1. BaMgSe2 (No. 36): r²SCAN+rVV10 magnetic moment 0.00 μB/atom
2. AlGa2N3 (No. 119), on the lattice of In2AlN3: PBEsol+D3 hole mass (harmonic mean over directions) 0.274 m_e
3. AlF7KLa (No. 4): an optimally tuned hybrid with spin-orbit coupling calculated band gap 12.85 eV
4. KLaO6Os (No. 149): DFT-r2SCAN density 4.84 g/cm³, energy above competing phases 119 meV/atom, cohesive energy 5.22 eV/atom
5. FeLiN (No. 51): DFT-r2SCAN density 3.91 g/cm³, energy above competing phases 209 meV/atom, cohesive energy 3.88 eV/atom, states at Fermi level 0.39 per eV per atom
6. Cu4Pt5Sb (No. 12): DFT-r2SCAN volume 14.5 Å³/atom
7. Co2Si2Zr (No. 139), at 20 GPa: DFT-PBEsol elastic constant C33 469.5 GPa, elastic constant C44 159.4 GPa, Poisson's ratio (Hill average) 0.278, longitudinal speed of sound in a polycrystal 8.127 km/s, transverse speed of sound in a polycrystal 4.510 km/s, elastic Debye temperature 651.4 K
8. hollandite-type O8RbRu4: r²SCAN+rVV10 calculated band gap 0.00 eV
9. AlKO6Si2 (No. 4): DFT-r2SCAN density 2.42 g/cm³, energy above competing phases 45 meV/atom, cohesive energy 6.08 eV/atom [experiment: AlKO6Si2 (leucite, I41/a): cohesive energy = 5.7718 eV per atom (atomization enthalpy at 298 K, thermochemical enthalpies); AlKO6Si2 (low leucite, tetragonal, I41/a): density = 2.47 g/cm³ (293 K)]
10. BBeMo (No. 62): DFT-r2SCAN magnetic moment 0.00 μB/atom
11. AsTl (No. 19): r²SCAN+rVV10 density 8.21 g/cm³, energy above competing phases 44 meV/atom, cohesive energy 2.69 eV/atom
12. LiYPd2As2 (P63/mmc): DFT-r2SCAN formation energy -0.96 eV/atom
13. ScZrPt2 (P-3m1), wavelength: 633, thickness: 10: DFT-PBEsol least plasma energy over polarisations 3.09 eV, ratio of the second-greatest to the greatest of the three principal plasma energies 0.97, reflectance at 633 nm 61 %, plasmonic quality −ε1/ε2 at 633 nm 0.64, lightness L* 78, redness a* -1
14. aluminum selenide (No. 9): DFT-r2SCAN formation energy -1.01 eV/atom [experiment: formation enthalpy = -569 kJ/mol (298 K, thermochemical tables)]
15. Co3Se2 (C2): DFT-r2SCAN calculated band gap 0.00 eV
16. orthorhombic BaBr2 (Pnma): HSE06@PBE calculated band gap 5.35 eV